Calculations on cubic Co2VSi (cobalt vanadium silicide) (space group Fm-3m) with r2SCAN yield a mean atomic volume of 11.2 Å^3/atom.

Calculations on CaCO3 (space group C2/m) with r2SCAN yield a mean atomic volume of 11.8 Å^3/atom. As measured, CaCO3 (R-3c) has a volume of 12.20 Å³/atom (diffraction).

Calculations on monoclinic RbKSe5 (rubidium potassium selenide) (space group Cm) with r2SCAN+rVV10 yield a mean atomic volume of 29.3 Å^3/atom.

With PBEsol, we obtain for Sn6GePb5 (space group P3m1) a mean atomic volume of 36.2 Å^3/atom.

With r2SCAN, we obtain for Hf3MoB4 (space group Pm) a mean atomic volume of 12.1 Å^3/atom.

With r2SCAN, we obtain for CaPd3Sn2 (space group Pnma) a mean atomic volume of 19.6 Å^3/atom.

With r2SCAN, we obtain for orthorhombic intermetallic TaCoNi2 (space group Amm2) a mean atomic volume of 11.9 Å^3/atom.

With r2SCAN+rVV10, we obtain for VP (space group P63/mmc) a mean atomic volume of 14.3 Å^3/atom.

Calculations on Au2GaBS4 (space group I-4) with PBEsol+D3(BJ) yield a mean atomic volume of 17.6 Å^3/atom.

Calculations on tetragonal ZrCoNiSi2 (zirconium cobalt nickel silicide) (space group I-4m2) with OFR2 yield a mean atomic volume of 13.4 Å^3/atom.

Calculations on AcBiV2O8 (space group I-4m2) with r2SCAN yield a mean atomic volume of 15.3 Å^3/atom.

With r2SCAN, we obtain for pyrite-type ruthenium ditelluride a mean atomic volume of 22.3 Å^3/atom. Experimentally, it has a volume of 21.75 Å³/atom (diffraction).

With PBEsol, we obtain for chalcopyrite lithium indium telluride a mean atomic volume of 32.4 Å^3/atom.

With r2SCAN+U+rVV10, we obtain for trigonal Cs3TlMn2Br8 (cesium thallium manganese bromide) (space group P-3m1) a mean atomic volume of 39.2 Å^3/atom.

Calculations on tetragonal Pb6CdSe7 (lead cadmium selenide) (space group I4/mmm) with PBEsol yield a mean atomic volume of 27.6 Å^3/atom.

Calculations on trigonal Zn2SeTe (space group P3m1) (at 0.5 GPa) with r2SCAN yield a mean atomic volume of 25.4 Å^3/atom.

With r2SCAN, we obtain for tetragonal Sr6(BP4O16)(PO4) (space group I-4c2) a mean atomic volume of 14.2 Å^3/atom. Experimentally, it has a volume of 14.22 Å³/atom (298 K, diffraction).

With r2SCAN+U+rVV10, we obtain for Rb3Ag2FeCl9 (space group P-3m1) a mean atomic volume of 25.6 Å^3/atom.

With r2SCAN, we obtain for orthorhombic Sr2ZnS3 (strontium zinc sulfide) (space group Pnma) a mean atomic volume of 23.6 Å^3/atom.

Calculations on orthorhombic SrHf2O5 (strontium hafnium oxide) (space group Fddd) with r2SCAN yield a mean atomic volume of 13.7 Å^3/atom.

With r2SCAN+rVV10, we obtain for trigonal Na3ScGe2Se6 (space group P-31c) a mean atomic volume of 24.7 Å^3/atom.

With HSE06, we obtain for tetragonal intermetallic ScTiCu4Al2 (space group P4/mmm) a mean atomic volume of 14.2 Å^3/atom.

Calculations on TiCoPd2 (space group P4mm) with PBEsol yield a mean atomic volume of 13.4 Å^3/atom.

With r2SCAN, we obtain for tetragonal MgCuSi2P4 (space group I-4) a mean atomic volume of 19.3 Å^3/atom.

With r2SCAN, we obtain for rhombohedral Cd4HgTe5 (cadmium mercury telluride) (space group R3m) a mean atomic volume of 35.3 Å^3/atom.

With r2SCAN, we obtain for CsRbPdSe2 (space group Imm2) a mean atomic volume of 31.3 Å^3/atom.

With r2SCAN, we obtain for HfSiC2 (space group Pmc21) a mean atomic volume of 12.7 Å^3/atom.

With Stillinger-Weber (force field), we obtain for tetragonal Zn2SSe (space group P-4m2) (+2.4% biaxial strain in the (001) plane) a mean atomic volume of 21.8 Å^3/atom.

With SOGGA11, we obtain for orthorhombic Ti5Si (titanium silicide) (space group Cmmm) a mean atomic volume of 17.1 Å^3/atom.

Calculations on monoclinic Sn2HfSiS2Se6 (space group Cm) with rev-vdW-DF2 yield a mean atomic volume of 24.9 Å^3/atom.

Calculations on Zn2SnGeP4 (space group I-4) with r2SCAN yield a mean atomic volume of 21.2 Å^3/atom.

Calculations on orthorhombic CsUZrTe5 (cesium uranium zirconium telluride) (space group Pmma) with r2SCAN+rVV10 yield a mean atomic volume of 35.0 Å^3/atom. In the lab, it shows a volume of 34.21 Å³/atom (153 K, diffraction).